We ran DFT (r2SCAN) on BMgSi (R3m, rhombohedral) and found that its volume is 14.0 Å³ per atom.
We ran rev-vdW-DF2 on Ta2Te3 (C2/m) (-1% biaxial strain in the (001) plane) and found that its volume is 25.8 Å³ per atom. When unstrained Ta2Te3 (C2/m) is measured, the volume is 25.83 Å³/atom (diffraction).
When IrNi4Sc (F-43m, cubic) is calculated with DFT (r2SCAN), the volume is 12.4 Å³ per atom.
When Mn4SbTe4 (I-4, tetragonal) is calculated with DFT (r2SCAN), the volume is 31.5 Å³ per atom.
We ran DFT (r2SCAN) on Au3Ga2Bi (Pmmn) and found that its volume is 20.7 Å³ per atom.
When AgEuPt4 (F-43m, cubic) is calculated with HISS (remark: not the ground state), the volume is 18.2 Å³ per atom.
When Y2Ga (I4/mcm) is calculated with DFT (PBEsol), the volume is 26.1 Å³ per atom.
We ran DFT (PBEsol) on YLiGa (C2/m) (remark: doubtful: two programs disagree under PBEsol) and found that its volume is 20.1 Å³ per atom.
When Mg6S3SeTe2 (Cm, monoclinic) is calculated with DFT (PBEsol), the volume is 26.3 Å³ per atom.
When Ba2InO6Pu (P-1, triclinic) is calculated with DFT (r2SCAN), the volume is 15.6 Å³ per atom.
We ran r2SCAN+U on CoO8P2Sr (P-1, triclinic) and found that its volume is 13.2 Å³ per atom.
We ran DFT (r2SCAN) on CeEu4S5 (I4/mmm) and found that its volume is 25.0 Å³ per atom.